| Compound | Space group | System | Method | Mean atomic volume [Å³ per atom] | measured |
|---|---|---|---|---|---|
| C14H12O4S | Cc | - | r2SCAN+rVV10 | 10 | - |
| Ge2Si2C | R3m | biaxial ε_∥ = +2.4%, (0001) plane | DFT (LDA) | 17 | - |
| Hf2SnP | R3m | - | DFT-r2SCAN | 20 | - |
| Zr3Se2Te4 | P-3m1 | biaxial ε_∥ = -2.25%, (0001) plane | rVV10 | 29 | - |
| Nb4Ru2NiAl9 | P4mm | - | DFT-PBEsol | 15 | - |
| La2MgZnN | P4/mmm | pressurized to 4.5 GPa | AM05 | 21 | - |
| Au2CuGe4 | R-3m | - | DFT-r2SCAN | 19 | - |
| MgCd3Se3Te | Amm2 | - | BLYP | 32 | - |
| Ta3Ag | P4/mmm | - | DFT (LDA) | 17 | - |
| Pt5Zn | P4/mmm | - | DFT-PBEsol | 15 | - |
| Cu2CdSiTeS3 | Cm | - | DFT-HSE06 | 21 | - |
| CaTbRuH6 | F-43m | - | DFT-HSE06 | 10 | - |
| MgPd5P4 | P21/c | - | r2SCAN+rVV10 | 16 | - |
| Li3ScTiV3Co5Ge5 | Imm2 | - | r2SCAN+rVV10 | 14 | - |
| Sr3AcMn2O8 | Amm2 | - | r2SCAN+U | 14 | - |
| AlB2-type CrB2 | - | biaxial ε_∥ = +0.75%, (11-20) plane | MACE-MPA-0 (machine-learned potential) | 8 | unstrained CrB2 (P6/mmm): volume 7.82 Å³/atom (diffraction) |